| Formula | Symmetry | System | Method | Volume [Å³/atom] | measured |
|---|---|---|---|---|---|
| HfTaCo2Ir2Zn2 | P-4m2, no. 115 | - | r2SCAN | 14 | - |
| MnFeB2 | Amm2, no. 38 | - | PBEsol | 8 | - |
| Co3RuPd4Si4 | I-42m | - | r²SCAN+rVV10 | 13 | - |
| K2HgSiSe4 | I-42m, no. 121 | under uniaxial strain of +2.4% in the [001] direction | PET-MAD-S 1.6 (machine-learned potential) | 28 | - |
| TlAgGeTe3 | Cc | - | r2SCAN | 35 | - |
| TiRuSi | Pnma, no. 62 | under uniaxial strain of +2% in the [010] direction | HSE12s | 14 | unstrained TiRuSi (Ima2): volume = 14.16 Å³/atom (diffraction) |
| YRu2Sb2 | I4/mmm, no. 139 | - | PBEsol | 21 | - |
| Hf3RuAl3Si2 | P-62m, no. 189 | - | r2SCAN | 16 | - |
| Heusler Ni2NbSn | - | - | PBE0 | 14 | volume = 14.58 Å³/atom (diffraction) |
| huntite-type YGa3(BO3)4 | - | - | r²SCANh | 10 | - |
| Cu2ZnSnSeSTe2 | Cm | - | HISS | 25 | - |
| Ti3MoAlCo | Amm2, no. 38 | - | r2SCAN | 15 | - |
| Zn2NiF6 | C2/m | - | r²SCAN+U | 12 | - |
| Nb3MoCN2 | Immm, no. 71 | - | HSE06 | 12 | - |
| DyTi2Co2 | I4/mmm, no. 139 | under uniaxial strain of +1.5% in the [100] direction | PBEsol | 16 | - |
| CsAgBe2F6 | C2/c, no. 15 | - | r2SCAN | 15 | - |
| TaPd6Al | P4/mmm, no. 123 | - | EAM (force field) | 15 | - |
| In2Ga2Te3Se3 | Cm, no. 8 | - | rev-vdW-DF2 | 29 | - |
| V3Zn3C | Fd-3m, no. 227 | - | r2SCAN | 12 | - |
| Sc2Sb | P4/nmm, no. 129 | - | r2SCAN | 23 | volume = 23.09 Å³/atom (293 K, diffraction) |
| PbEu3I8 | P3m1 | - | r²SCAN+rVV10 | 43 | - |
| Be4HgZnP4 | P-4m2, no. 115 | - | r2SCAN | 16 | - |
| ScInN2 | R-3m, no. 166 | under an applied pressure of 15 GPa | r2SCAN | 11 | - |
| NiCu5Sn2 | Amm2, no. 38 | - | r2SCAN | 14 | - |